The first electron affinity is 0.36 eV for lead, 0.61 eV for thorium, 0.43 eV for aluminum and 0.24 eV for lutetium.